First-principles data

formula & symmetry & system & functional & remark & result & expt. \\
\hline
TaRhGe & F-43m, #216 & - & r²SCAN shifted to the HSE06 gap & - & zero-frequency electronic refractive index 4.03; high-frequency dielectric constant 16.2; index of refraction n for 589 nm light 4.85; direct absorption onset at α = 1 μm⁻¹ 2.25 eV; calculated absorption onset energy minus bandgap 0.52 eV; direct absorption onset at α = 10 μm⁻¹ 2.56 eV & - \\
AgCuF6 & R-3 & - & PBEsol & - & C44 33.47 GPa; maximum local spin moment 0.613 Bohr magnetons; VRH Poisson's ratio 0.149; v_L (polycrystal) 3.543 km/s; polycrystalline shear wave velocity 2.275 km/s; elastic-constant Debye temperature T_D 313.0 K & - \\
BaPd2Si2 & C2/c, #15 & - & r2SCAN & - & resistivity × MFP, worst axis 33.3 ×10⁻¹⁶ Ω m² & - \\
P42/nmc ZrO2(001) on Fm-3m MnS(100) & - & - & r²SCAN+rVV10 with HSE06 band edges & - & valence band offset ΔE_v (positive if lower in MnS) -3.07 eV; conduction band offset ΔE_c (positive if lower in MnS) -0.193 eV & - \\
ErVF6 & Fm-3m & - & HSE06 & 4f levels left out & calculated direct gap E_g^dir 3.72 eV & - \\
La2Cu2Zn & Cmmm & - & r2SCAN & - & ε″ (interband, 3 eV) 7.8; ε″ (interband, 5 eV) 6.3 & - \\
Y2SnS4 & Fd-3m & - & r²SCAN+rVV10 & - & shear modulus μ 6.6 GPa; E 19.2 GPa; Poisson's ratio 0.45; D_calc 3.71 g cm⁻³; bulk modulus 58.6 GPa; A^U 0.03 & - \\
Hg3AsS4Cl & P63mc, #186 & on the r2SCAN structure & GLLB-SC & - & calculated band-gap energy 2.50 eV & optical gap 2.41 eV (taken as an indirect gap, at room temperature, from a Tauc plot of absorption, on a single crystal) \\
FeSc(AsO4)2 & I-4m2, #119 & at 300 K & r²SCAN+U & - & frequency at 50% cumulative lattice thermal conductivity for 100 nm grains 119 cm-1; frequency at 90% cumulative lattice thermal conductivity for 100 nm grains 313 cm-1 & - \\
Ag2V3PoS6 & P-62m, #189 & - & r2SCAN & - & minimum vanadium–sulfur bond distance d_min 2.36 angstrom; minimum silver–sulfur bond distance d_min 2.59 angstrom; minimum polonium–sulfur bond distance d_min 2.70 angstrom & - \\
Zr2RuGe & P21/m, #11 & - & PBEsol & - & min. optical phonon freq. at Γ (imag. as negative) 87.97 cm-1 & - \\
Ag3OsBr2F6 & C2/m, #12 & - & r2SCAN & - & antiferromagnetic ordering temperature 5.0 K; mean-field ordering temperature 7.5 K; θ_CW -9.7 K; magnon energy bandwidth 1.5 meV; highest magnon speed 0.94 km/s; minimum spin-wave velocity 0.51 km/s & - \\
RbCaSbS4 & P21/m, #11 & - & r²SCAN+rVV10 & - & number of electrons in occupied 4p states per Rb atom 6.0; band center ε_4p − E_VBM of occupied Rb states -10.02 eV; number of electrons in occupied 5s states per Sb atom 1.3; band center ε_5s − E_VBM of occupied Sb states -10.60 eV; number of electrons in occupied 5p states per Sb atom 2.5; number of electrons in occupied 3p states per S atom 4.9 & - \\
Ta2Nb3Mo2 & R-3m, #166 & - & r2SCAN & - & D_calc 11.47 g cm⁻³; signed distance to the hull of all other phases (positive above) 11 meV per atom; cohesion energy 6.71 eV per atom; D(E_F) 0.94 per eV per atom & - \\
ordered Sr0.5Ca0.5TaO2N & P21, #4 & - & HSE06 & - & net magnetization 0.00 μB/atom & - \\
ordered TlGa0.5Al0.5S2 & I-4, #82 & - & r²SCAN+rVV10 & - & minimum aluminum–sulfur bond distance d_min 2.26 angstrom; minimum gallium–sulfur bond distance d_min 2.28 angstrom; minimum thallium–sulfur bond distance d_min 3.14 angstrom & - \\
CsLiCN2 & P2/c & Cs vacancy & r²SCAN with HSE06 band edges & further charges may be stable & E_ZPL (electron capture, initial charge 0) 3.28 eV; structural relaxation energy after a defect of charge 0 captures an electron 0.81 eV; mean energy of the phonons coupled to electron capture by a center of charge 0 59 meV; lower bound on the HR factor for electron capture at charge 0 13.7; classical activation energy for non-radiative electron capture by a centre of charge 0 1.91 eV; luminescence band maximum for radiative capture of an electron by the defect with charge 0 2.48 eV & - \\
Au3NbTe4 & P-43m & Dy on Au's site & r²SCAN+rVV10 with HSE06 band edges & 4f levels left out & (1+/2+) thermodynamic transition level above the valence band edge 0.22 eV; (1+/2+) thermodynamic transition level below the conduction band edge 1.35 eV; (0/1+) thermodynamic transition level above the valence band edge 0.80 eV; (0/1+) thermodynamic transition level below the conduction band edge 0.77 eV & - \\
Rb2GeSb2 & Ibam, #72 & 121Sb Mössbauer spectrum & r²SCAN+rVV10 & - & isomeric shift of Sb referred to InSb -0.18 mm/s; Sb Mössbauer quadrupole coupling constant e²qQ 16.68 mm/s; principal component of the electric field gradient at the antimony site -38.0 ×10²¹ V/m²; η_Q(Sb) 0.71 & - \\
Y6Mg23S & Fm-3m, #225 & - & r2SCAN & - & elastic tensor component C11 63.7 GPa; elastic tensor component C12 36.3 GPa; elastic tensor component C44 38.0 GPa & - \\
TaMnGaC & P-3m1, #164 & - & r2SCAN & - & local magnetic moment on Mn 2.42 Bohr magnetons; local magnetic moment on Ga -0.06 Bohr magnetons & - \\
Ba2Mg4Zn3Ga & P-4m2, #115 & - & r2SCAN & - & net magnetization 0.06 μB/atom & - \\
CsPt(SO4)2 & P-1, #2 & at 300 K & r2SCAN & - & median speed of heat-carrying phonons 1.6 km/s; median τ of heat-carrying phonons 3.5 ps & - \\
ordered Cd0.2Hg0.8Se0.8Te0.2 & I-4m2, #119 & - & PBEsol & - & volume per atom 29.9 Å3/atom & - \\